- LaZnSbO (P4/nmm, Z = 2, powder, 293 K, X-ray diffraction): cell volume (experimental) 170.4 Å³
- TaO (Fm-3m, Z = 4, diffraction): cell volume (experimental) 84.03 Å³
- YbCd2 (MgZn2 type (C14), P63/mmc, 12 atoms per cell): cell volume (experimental) 298.3 Å³
- AgI (γ, F-43m, 8 atoms per cell): cell volume (experimental) 274.4 Å³